According to PBEsol+DMFT, orthorhombic RuWCo2 intermetallic (space group Pmm2) (superlattice with 3/3 periodicity) has an electronic heat capacity coefficient γ of 13.972 mJ/(mol K²).
According to PBEsol+DMFT, orthorhombic NiPt3S4 (nickel platinum sulfide) (space group Fmmm) has an electronic heat capacity coefficient γ of 6.416 mJ/(mol K²).
At the PBEsol+DMFT level, tetragonal YNi2Al2 intermetallic (space group I4/mmm) shows an electronic heat capacity coefficient γ of 8.835 mJ/(mol K²).
At the PBEsol+DMFT level, tetragonal La2NiAl4Ge2 (lanthanum nickel aluminum germanide) (space group I4/mmm) ((100)-plane biaxial strain: -1.2%) shows an electronic heat capacity coefficient γ of 8.559 mJ/(mol K²).
At the PBEsol+DMFT level, tetragonal Mg2NbZn3 intermetallic (space group P4/mmm) shows an electronic heat capacity coefficient γ of 6.624 mJ/(mol K²).
At the PBEsol+DMFT level, SmCo3B2 (space group P6/mmm) shows an electronic heat capacity coefficient γ of 9.834 mJ/(mol K²).
According to PBEsol+DMFT, TiTaB3 (space group Cmcm) has an electronic heat capacity coefficient γ of 1.745 mJ/(mol K²).
At the PBEsol+DMFT level, monoclinic Sc2V2O7 (scandium vanadium oxide) (space group C2/m) shows an electronic heat capacity coefficient γ of 135.7 mJ/(mol K²).
At the PBEsol+DMFT level, tetragonal Ti2Ir2Zn intermetallic (space group P4/mbm) shows an electronic heat capacity coefficient γ of 9.495 mJ/(mol K²).
At the PBEsol+DMFT level, rhombohedral ZrNbCN (space group R3m) (lattice fixed to that of VZrCN) shows an electronic heat capacity coefficient γ of 3.060 mJ/(mol K²).
At the PBEsol+DMFT level, MnP-type NiSi (space group Pnma) shows an electronic heat capacity coefficient γ of 1.178 mJ/(mol K²). In experiments on NiSi (Pnma), the Sommerfeld coefficient is 1.73 mJ/(mol K²).
At the PBEsol+DMFT level, the (110) face of tetragonal IrCo2Al intermetallic (space group P4/mmm) (7.4 Å thick) shows an electronic heat capacity coefficient γ of 27.700 mJ/(mol K²).
At the PBEsol+DMFT level, HfMo3C2N2 (space group R-3m) shows an electronic heat capacity coefficient γ of 15.104 mJ/(mol K²).
According to PBEsol+DMFT, cubic VFeCoGa intermetallic (space group F-43m) has an electronic heat capacity coefficient γ of 28.128 mJ/(mol K²).
At the PBEsol+DMFT level, orthorhombic GeCoSi (space group Pnma) shows an electronic heat capacity coefficient γ of 4.155 mJ/(mol K²).
According to PBEsol+DMFT, beta-Nb2N (space group P-31m) has an electronic heat capacity coefficient γ of 3.027 mJ/(mol K²).